Calculated properties

[PBEsol against the same mixture] technetium arsenide (TcAs) (Pnma, no. 62), compare: mixture: PBEsol energy relative to the mixture of competing phases = 5 meV/atom
[r2SCAN meta-GGA] intermetallic PdAu (P-6m2, no. 187): volume per atom = 16 Å³/atom
[r2SCAN meta-GGA] Th2IrGe4 (Amm2): volume per atom = 22 Å³/atom
[isotropic Eliashberg theory in PBEsol] MgGa2 (P-62m): isotropic Eliashberg Tc = 1.2 K
[DFT (PBE)] iron cobalt boride (FeCo2B) (I-4, no. 82): largest local moment = 2.28 μB, magnetization = 1.37 T, unsigned degree of spin polarisation at EF = 43 %, energy of the lowest non-ferromagnetic order relative to the ferromagnetic state = 82.4 meV per magnetic atom
[r2SCAN0] SnSiO4 (I4_1md, no. 109), in the unit cell of GeSiO4: calculated direct band gap = 7.687 eV
[PBE+D3] c-boron nitride, 4 GPa: me* = 0.39 mₑ
[SevenNet-l3i5 (machine-learned potential)] lithium barium arsenide (LiBaAs) (P-6m2, no. 187), -1.2% (0001) biaxial strain: softest optical mode frequency at q = 0 (negative if unstable) = 63.27 cm⁻¹
[vdW-DF-cx] delafossite copper(I) gallium oxide: calculated band gap = 0.8 eV; vs experiment: band gap = 2.55 eV (powder, optical absorption)
[r2SCAN meta-GGA] LiPtZnSb (F-43m): heat of formation = -0.4 eV atom⁻¹
[DFT-LDA] AlB2N2P (I-4m2), +2.4% biaxial strain in the (001) plane: direction-averaged hole mass mh (harmonic mean) = 0.409 mₑ, ΔE vs. the undeformed cell = 13.29 meV/atom, ⟨σ∥⟩ (tension positive) = 9.422 GPa
[DFT (PBEsol)] boron subphosphide (R-3m, no. 166), (0001) in-plane biaxial strain of +2.4%, no out-of-plane cell relaxation: me* = 0.37 mₑ
[r2SCAN with spin-orbit coupling] vacancy-ordered double perovskite cesium hexabromotellurate(IV) (Fm-3m, no. 225): CB-edge spin splitting Δc from r2SCAN = 0.000 meV, r2SCAN spin splitting at the valence band maximum = 0.000 meV, r²SCAN conduction-band-edge Rashba constant = 0.00 eV Å, valence-band-edge Rashba constant calculated with r²SCAN = 0.00 eV Å, ΔE_valley (VBM, r2SCAN) = 0.000 meV
[DFT (PBE)] intermetallic LaRh2In(3 3 1) slab (Fm-3m, no. 225): E_surf = 0.9 J/m2
[DFT (PBEsol)] strontium titanium vanadium oxide (Sr2TiVO6) (P4/mmm, no. 123): net spin moment = 0.1 μB/atom
[r2SCAN+D4] LiBiTe2 (Cm): ρ_calc = 6.44 g/cm3, E_compound − E_competing phases = 53 meV/atom
[r2SCAN+rVV10, averaged at 300 K] CuTe2I (P2_1/c, no. 14): direction-averaged hole mass = 1.49 mₑ
[r2SCAN+rVV10] sodium zinc scandium telluride (NaZnScTe3) (Cmcm, no. 63): me* = 0.70 mₑ
[r2SCAN+rVV10] actinium tin bromide (AcSn2Br7) (P2_1/m, no. 11): net spin moment = 0.0 μB/atom
[r2SCAN with the coupling to phonons] magnesium aluminum boride (MgAl2B6) (P6/mmm, no. 191): r2SCAN Sommerfeld coefficient = 2.37 mJ/(mol K²)
[r2SCAN meta-GGA] Na5BrCl4 (I4/mmm, no. 139): ρ_calc = 2.44 g/cm3, E_compound − E_competing phases = 7 meV/atom, energy of cohesion = 3.22 eV atom⁻¹
[DFT (PBE)] TiK2TeO6 (Fm-3m, no. 225): ρ_calc = 4.70 g/cm3, E_compound − E_competing phases = 66 meV/atom, energy of cohesion = 4.66 eV atom⁻¹
[r2SCAN+rVV10] KTaB2O6 (R-3, no. 148): ρ_calc = 4.59 g/cm3, E_compound − E_competing phases = 24 meV/atom, energy of cohesion = 6.70 eV atom⁻¹
[DFT (PBE)] intermetallic ScGa2 (P6/mmm, no. 191): volume per atom = 18 Å³/atom; vs experiment: ScGa2 (Imma): volume = 18.06 Å³/atom (diffraction)